crystal & space group & case & method & remark & result & measured \\
\hline
dysprosium sesquisulfide & Pnma, No. 62 & - & DFT (r2SCAN) & - & dysprosium phonon band centre 106 1/cm; sulfur phonon band centre 240 1/cm & - \\
Ge$_2$ON$_2$ & Cmc2$_1$, No. 36 & - & DFT (r2SCAN) & - & highest longitudinal piezoelectric constant e 0.33 C/m²; largest longitudinal piezoelectric charge coefficient 3.0 pC/N; maximum piezoelectric strain constant in shear 7.5 pC/N; magnitude of the hydrostatic piezoelectric coefficient d$_h$ 1.4 pC/N; longitudinal piezoelectric g constant maximised over direction 47.3 mV m/N; largest electromechanical coupling k_t² 0.6 % & - \\
TiZrSi(001) surface & I4/mmm, No. 139 & 22.0 Å thick & DFT-PBEsol & - & density of states N(E) averaged over approximately E$_F$ ± 0.2 eV 1.058 states/eV per atom & - \\
Ga$_7$In$_7$Ag$_{13}$IO$_{28}$ & P3, No. 143 & - & r²SCANh & - & density ρ 7.26 g/cm^3 & - \\
Ir$_3$NiO$_6$ & P2/m, No. 10 & - & DFT (r2SCAN) & - & magnetic moment per atom 0.16 μB/atom & - \\
PbNaCs$_2$Br$_5$ & Cmc2$_1$, No. 36 & - & r²SCAN+rVV10 & - & number of electrons in occupied 5p states per Cs atom 6.0; VBM-referenced center of mass of the occupied Cs 5p partial DOS -6.43 eV; number of electrons in occupied 6s states per Pb atom 2.0; VBM-referenced center of mass of the occupied Pb 6s partial DOS -6.26 eV; number of electrons in occupied 6p states per Pb atom 1.4; number of electrons in occupied 4p states per Br atom 5.6 & - \\
CsLi7(P2O7)2 & P-1 & - & DFT (r2SCAN) & - & average volume per atom 12.0 Å3/atom & volume 12.04 Å³/atom (293 K, diffraction) \\
CuCoHf$_2$Ge$_2$ & P3m1, No. 156 & - & DFT (r2SCAN) & - & number of electrons in occupied 5d states per Hf atom 3.2; Hf 5d-band center vs. E$_F$ (occupied states) -3.25 eV; number of electrons in occupied 3d states per Co atom 8.0; Co 3d-band center vs. E$_F$ (occupied states) -2.15 eV; number of electrons in occupied 3d states per Cu atom 9.7; Cu 3d-band center vs. E$_F$ (occupied states) -4.41 eV & - \\
La2Ga2Se & R-3m & - & r²SCAN+rVV10 & - & shear modulus G 50.7 GPa; tensile modulus 123 GPa; Poisson ratio (ν) 0.21; density ρ 6.44 g/cm^3; bulk modulus −V(∂P/∂V) 70.4 GPa; universal elastic anisotropy (A$_U$) 0.86 & - \\
Sn$_2$PuNaTe$_4$ & P2/m, No. 10 & - & r²SCAN+rVV10 & - & electron DOS effective mass 7.1 m_e; electron effective density of states (Nc) at 300 K 4.7e+20 per cm³; energy separation to the next conduction band of the same spin 0.00 eV; hole eff. mass 0.62 m_e; density of states effective mass of holes 0.99 m_e; valence band effective density of states N$_v$ at 300 K 2.5e+19 per cm³ & - \\
Ga$_3$AuSc$_4$ & Pmm2, No. 25 & - & DFT (r2SCAN) & - & average net Bader charge per Sc atom 1.52 e; average net Bader charge per Au atom -1.96 e; average net Bader charge per Ga atom -1.37 e & - \\
CaIn4Pb5 & Cmmm & - & DFT (r2SCAN) & - & average volume per atom 28.9 Å3/atom & - \\
scheelite lutetium orthoniobate & - & niobium-site manganese & r²SCAN with HSE06 band edges & further charges may be stable & unpaired-electron count n$_{unp}$ at a net charge of +2 0.00; unpaired-electron count n$_{unp}$ at a net charge of +1 1; unpaired-electron count n$_{unp}$ at a net charge of 0 2; unpaired-electron count n$_{unp}$ at a net charge of -1 3; unpaired-electron count n$_{unp}$ at a net charge of -2 4; unpaired-electron count n$_{unp}$ at a net charge of -3 5 & - \\
Sm$_{3}$CuGeS$_{7}$ & P6$_{3}$, #173 & - & DFT (r2SCAN) & - & B$_0$ 71 GPa & - \\
platinum(100) (Fm$\bar{3}$m) deposited on lanthanum oxide (01$\bar{1}$1) (P$\bar{3}$m1), lattice match 4 & - & - & r²SCAN+rVV10 & - & shortest nearest-neighbour distance across the interface 2.01 Å; interface dipole barrier 1.97 eV & - \\
Nd$_{3}$InS$_{6}$ & Pnnm, #58 & - & hybrid DFT (HSE06) & 4f levels left out & calculated electronic band gap 1.70 eV & - \\